Computed values

DFT-HSE06 predicts that a random alloy of ZnGe0.5Si0.5As2 [I-42d] has a calculated E_g (with SOC) of 1.43 eV.
DFT-r2SCAN predicts that ZrTaFe2 [Fm-3m] has a calculated E_g (with SOC) of 0.00 eV.
r2SCAN+rVV10 predicts that La3Te2S [C2/m] has a calculated E_g (with SOC) of 0.00 eV.
DFT-r2SCAN gives SrAu4Ga2Al [R-3m] a calculated E_g (with SOC) of 0.00 eV.
DFT-r2SCAN predicts that ScZrIrCu [F-43m] has a calculated E_g (with SOC) of 0.00 eV.
DFT-r2SCAN gives ScTiNi2Sn2 [R3m] a calculated E_g (with SOC) of 0.00 eV.
DFT-r2SCAN gives Sr2IrSi2 [C2/m] a calculated E_g (with SOC) of 0.00 eV.
DFT-r2SCAN predicts that Sr6IrZn2 [P21/c] has a calculated E_g (with SOC) of 0.00 eV.
r2SCAN+rVV10 predicts that InV4Te8 [F-43m] has a calculated E_g (with SOC) of 0.00 eV.
r2SCAN+U predicts that CrSnO2 [R-3m] has a calculated E_g (with SOC) of 0.00 eV.
DFT-HSE06 predicts that Y6ZnTe3Se2 [C2/m] has a calculated E_g (with SOC) of 0.00 eV.
DFT-r2SCAN predicts that Ga2Al2Sn [P4/mbm] has a calculated E_g (with SOC) of 0.00 eV.
DFT-r2SCAN gives Ta2Co21B6 [Fm-3m] a calculated E_g (with SOC) of 0.00 eV.
DFT-r2SCAN predicts that Cu2NiSnSe4 [C2] has a calculated E_g (with SOC) of 0.00 eV. When Cu2NiSnSe4 (I-4) is measured, the band gap is 1.1 eV (powder, diffuse reflectance).
DFT-HSE06 gives Bi24V2O41 [P222] a calculated E_g (with SOC) of 2.48 eV.
DFT-r2SCAN predicts that CuCmO2 [R-3m] has a calculated E_g (with SOC) of 2.21 eV.
DFT-r2SCAN gives Sc6As3TeSe2 [C2/m] a calculated E_g (with SOC) of 0.00 eV.
r2SCANh predicts that Mg8Cd8O15S [P1] has a calculated E_g (with SOC) of 2.63 eV, a density of 6.13 g cm⁻³ and a formation energy with respect to competing phases of 133 meV per atom.
r2SCAN+rVV10 gives Ba6TeSe4 [Cmcm] a calculated E_g (with SOC) of 0.00 eV.
DFT-HSE06 predicts that a random substitutional alloy of InxBi1−xN (x = 0.633) [P63mc] (remark: The cell didn't keep the structure that is given, since its atoms moved up to 1.6 Å from their sites, so its values are those of a distorted form) has a calculated E_g (with SOC) of 1.47 eV.
r2SCAN+rVV10 predicts that PaSiBr [R-3m] has a calculated E_g (with SOC) of 0.00 eV.
r2SCAN+rVV10 gives Ba2Pd3InSb4 [P-4m2] a calculated E_g (with SOC) of 0.00 eV.
DFT-r2SCAN predicts that Zr3PdPt2In2Al [Amm2] has a calculated E_g (with SOC) of 0.00 eV.
DFT-HSE06 predicts that Ba7Sn3N2 [Cmmm] has a calculated E_g (with SOC) of 0.00 eV.